First-principles data

1. ordered Sr0.25Ca0.75S (space group P4/mmm), +0.75% uniaxial strain along [110]: DFT-r2SCAN softest optical mode frequency at q = 0 (negative if unstable) 75.22 cm^-1, average ε∞ 4.493, mean long-wavelength refractive index 2.120
2. AgBSe2 (space group I-42d), interstitial H (H_{i}): r2SCAN with HSE06 band edges ZPL (e⁻ capture at q = +1) 1.55 eV, Franck–Condon shift for electron capture at charge +1 1.73 eV
3. calcium zirconium borate (CaZr(BO3)2) (space group R-3): a hybrid's calculation of manganese's light (HSE06 ΔSCF on r2SCAN+U's structure, scaled to measurement) Mn²⁺ photoluminescence (PL) energy 2.294 eV
4. amorphous Hf68Nb17Si15 oxide: r2SCAN+rVV10 (remark: a learned potential made the glass) dens. 7.35 g/cm3
5. K2MnGeTe4 (space group I-42m): r2SCAN+rVV10 net magnetization 0.0 μB per atom
6. SbAsTeSe2 (space group R3m): DFT-HSE06 calculated direct gap Eg^dir 0.72 eV, bandgap calculated with spin–orbit coupling (SOC) 0.47 eV
7. CaMoSiO5 (space group C2/c): r2SCAN+U C44 45.4 GPa, C55 95.4 GPa, C66 27.7 GPa, C15 41.9 GPa, C25 11.2 GPa, C35 -19.5 GPa
8. AuPTe2 (space group Pm): r2SCAN+D3(BJ) DOS within ~0.2 eV of EF 0.351 states/eV per atom, average electron speed at the Fermi level 5.281 10⁵ m/s, GH 10.18 GPa, isotropic Young's modulus in the Voigt–Reuss–Hill (VRH) scheme 26.42 GPa, isotropic Poisson ratio (VRH) 0.297
9. yttrium orthoaluminate (YAlO3) (space group Imma): DFT-r2SCAN mean Bader atomic volume of yttrium 12.0 Å3, mean Bader atomic volume of aluminum 3.0 Å3, mean Bader atomic volume of oxygen 11.9 Å3
10. PrGdZn2As2O2 (space group P4mm): DFT-r2SCAN dNN(Gd–O) 2.28 angstrom, dNN(Pr–O) 2.37 angstrom, dNN(Zn–As) 2.54 angstrom
11. Nb4ZnGeC2 (space group P-6m2): DFT-r2SCAN zinc electric field gradient (Vzz) -8.06 ×10²¹ V/m², Zn-site field-gradient asymmetry parameter 0.00, magnitude of the Zn quadrupole coupling constant 23.8 MHz, max. NQR freq. (Zn) 7.13 MHz, germanium electric field gradient (Vzz) -14.2 ×10²¹ V/m², Ge-site field-gradient asymmetry parameter 0.00
12. ScAlTiO5 (space group P4/nmm): DFT-r2SCAN net magnetization 0.0 μB per atom
13. cubic LaN(100) covered by orthorhombic AlGaN2(010) [wurtzite (10-10)], coincidence cell 2: r2SCAN+rVV10 interface separation energy 1.34 J/m^2, shortest nearest-neighbor distance across the interface 1.99 angstrom, interface dipole potential 2.06 eV
14. Be4Si11H21 (space group P-1), wavelength: 589: HSE06 with independent particles absorption coefficient α at λ = 589 nm from the HSE06 band structure 0 per μm, ε∞ (HSE06-IPA) 3.71, Abbe number from the HSE06 band structure 11.3
15. Ag2AsOF5 (space group Imm2): DFT-r2SCAN dNN(As–O) 1.69 angstrom, dNN(As–F) 1.77 angstrom, dNN(Ag–O) 2.19 angstrom
16. LaRh4Bi12 (space group Im-3): r2SCAN+rVV10 bulk modulus K 81 GPa